Q: What does r2SCAN give for NiFe2 (space group C2/m)?
A: The shear modulus G is 51.5 GPa, the E is 141 GPa, the Poisson ratio (ν) is 0.37, the density is 8.21 g/cm3, the hydrostatic bulk modulus is 183 GPa and the universal anisotropy factor AU is 14.
In experiments on NiFe2 (alloy, Fm-3m), the bulk modulus is 101.6 GPa (298 K, adiabatic).

Q: What does r2SCAN give for Y5SiSe5 (010) (space group C2/m)?
A: The E_ads(O) from r2SCAN is -1.399 eV.